Simulation summary

| formula | space group | system | method | remark | result | measured |
|---|---|---|---|---|---|---|
| AgAlO2 | P63/mmc | +0.75% uniaxial strain along [1-100] | PET-OMAD-S+D3(BJ) (machine-learned potential) | - | isotropic average of the lattice thermal conductivity tensor at 300 K 45.36 W/m·K; phonon thermal conductivity perpendicular to the c-axis at 300 K 49.60 W/m·K; κ_L,c(300 K) 36.88 W/m·K; directionally averaged lattice thermal conductivity at 300 K without isotope scattering 45.93 W/m·K | - |
| spinel Sn3N4 | Fd-3m | - | PET-OMat-S+D3(BJ) (machine-learned potential) | - | isotropic average of the lattice thermal conductivity tensor at 300 K 39.77 W/m·K; directionally averaged lattice thermal conductivity at 300 K without isotope scattering 43.13 W/m·K | - |
| cubic Na2S | - | - | PET-OMat-S (machine-learned potential) | - | isotropic average of the lattice thermal conductivity tensor at 300 K 4.527 W/m·K; directionally averaged lattice thermal conductivity at 300 K without isotope scattering 4.536 W/m·K | - |
| tetragonal ordered Mg0.5Zn0.5O | P4/nmm | at 3 GPa | PET-OMAD-S (machine-learned potential) | - | isotropic average of the lattice thermal conductivity tensor at 300 K 12.12 W/m·K; phonon thermal conductivity perpendicular to the c-axis at 300 K 12.58 W/m·K; κ_L,c(300 K) 11.19 W/m·K; directionally averaged lattice thermal conductivity at 300 K without isotope scattering 12.38 W/m·K | - |
| HgTe | F-43m | -1.5% uniaxial strain along [110] | PBEsol | doubtful: the differences between the cells may be largely numerical noise or rounding | isotropic average of the lattice thermal conductivity tensor at 300 K 2.128 W/m·K; directionally averaged lattice thermal conductivity at 300 K without isotope scattering 2.138 W/m·K | unstrained HgTe (F-43m): thermal conductivity = 2.5 W/(m K) (300 K) |
| C40 CrSi2 | - | -0.5% biaxial strain in the (0001) plane | PET-OMat-S (machine-learned potential) | - | isotropic average of the lattice thermal conductivity tensor at 300 K 20.93 W/m·K; phonon thermal conductivity perpendicular to the c-axis at 300 K 19.89 W/m·K; κ_L,c(300 K) 23.01 W/m·K; directionally averaged lattice thermal conductivity at 300 K without isotope scattering 21.79 W/m·K | unstrained CrSi2 (P6222): thermal conductivity = 10.6 W/(m K) (293 K), thermal conductivity = 10.5 W/(m K) (single crystal, in the basal plane, 300 K, less the electrons' part), thermal conductivity = 14.5 W/(m K) (single crystal, along c, 300 K, less the electrons' part) |
| chalcopyrite CuBSe2 | - | - | PET-OMAD-S+D3(BJ) (machine-learned potential) | - | isotropic average of the lattice thermal conductivity tensor at 300 K 9.368 W/m·K; phonon thermal conductivity perpendicular to the c-axis at 300 K 9.168 W/m·K; κ_L,c(300 K) 9.767 W/m·K; directionally averaged lattice thermal conductivity at 300 K without isotope scattering 9.817 W/m·K | - |
| orthorhombic Ta2O5 | Pmmn | +0.8% biaxial strain in the (100) plane | PBEsol | - | isotropic average of the lattice thermal conductivity tensor at 300 K 12.84 W/m·K; directionally averaged lattice thermal conductivity at 300 K without isotope scattering 12.84 W/m·K | Ta2O5 (phase not stated): thermal conductivity = 0.12 W/(m K) (cross-plane, 0.5-2.0 um sputtered film on silicon) |